{"formula": "KGaCuF6 (P21/c, Z = 4, diffraction)", "source": "measured", "conventional cell volume": "486.8 Å³, or 13.52 Å³ per atom"}
{"formula": "Cs2CoBr4 (orthorhombic, Cs2CuCl4 type, Pnma, Z = 4, 300 K, Pnma setting)", "source": "measured", "conventional cell volume": "1064 Å³, or 38.01 Å³ per atom"}
{"formula": "BeF2 (quartz type, P3121, Z = 3)", "source": "measured", "conventional cell volume": "101.4 Å³, or 11.26 Å³ per atom"}
{"formula": "Ga6Yb (Ga6Pu type, P4/nbm, 14 atoms per cell)", "source": "measured", "conventional cell volume": "260 Å³, or 18.57 Å³ per atom"}
{"formula": "InI2 (Pnna, 24 atoms per cell, diffraction)", "source": "measured", "conventional cell volume": "1032 Å³, or 42.98 Å³ per atom"}
{"formula": "LaRh3B2 (hexagonal kagome-layered structure, P6/mmm, Z = 1, powder X-ray diffraction refinement)", "source": "measured", "conventional cell volume": "81.76 Å³, or 13.63 Å³ per atom"}
{"formula": "YbAgS2 (I41/amd, 16 atoms per cell, diffraction)", "source": "measured", "conventional cell volume": "338.6 Å³, or 21.16 Å³ per atom"}
{"formula": "Co3S4 (spinel, Fd-3m, Z = 8)", "source": "measured", "conventional cell volume": "830.6 Å³, or 14.83 Å³ per atom"}
{"formula": "MgTe (P63mc, 4 atoms per cell, diffraction)", "source": "measured", "conventional cell volume": "129.7 Å³, or 32.42 Å³ per atom"}
{"formula": "Ar (hcp, P63/mmc, 2 atoms per cell, 4 K, metastable)", "source": "measured", "conventional cell volume": "75.25 Å³, or 37.63 Å³ per atom"}
{"formula": "Pr2NiO4 (Cmce, 28 atoms per cell, diffraction)", "source": "measured", "conventional cell volume": "368.4 Å³, or 13.16 Å³ per atom"}
{"formula": "H5C3 (P-1, 32 atoms per cell, 2 K, diffraction)", "source": "measured", "conventional cell volume": "252.6 Å³, or 7.89 Å³ per atom"}